- PtGe [P4/nmm]: MACE-MPA-0 (machine-learned potential) V/N 16.2 Å³/atom [measured: PtGe (Pnma): volume = 16.08 Å³/atom (diffraction)]